First-principles data

## CaCo5P3 [Cmcm]
r²SCAN results
shortest Co–P bond length: 2.13 Å
shortest Ca–P bond length: 2.99 Å

## CdCaCs2P2 [P-4m2, no. 115]
N12 results
cell volume per atom: 30.8 Å³/atom

## Ti3GeO8 [C222], interstitial O, in the growth that favours it most
r2SCAN with HSE06 band edges results
ΔH_f (E_F = E_VBM + E_g/2): 2.78 eV

## AuTi3 [I4/mmm, no. 139]
optB88-vdW results
remark: doubtful: it includes the strain energy of another functional's geometry
formation energy from the elements: -0.28 eV/atom

## vivianite (Fe3(PO4)2·8H2O)
derived from the RPA on the spins' coupling (on r2SCAN+U's orbitals) results
remark: too small to rank the orders
RPA stabilisation of the most favourable antiparallel state with respect to the ferromagnet: 3 meV per magnetic atom

## C6Cl2N2S4 [P21/c], +1.2% biaxial strain in the (001) plane
r2SCAN+D4 results
cell volume per atom: 17.1 Å³/atom
experimental value: unstrained C6Cl2N2S4 (P21/c): volume 16.90 Å³/atom (293 K, diffraction)

## La4GeAs2 [I-42d, no. 122], Bi dopant on a Ge site, 1 in 4
GGA-PBEsol results
electronic density of states near the Fermi level (within about 0.4 eV): 0.798 states/eV per atom

## WBa2O2N2 [P21/c, no. 14]
r²SCAN results
compression modulus: 67 GPa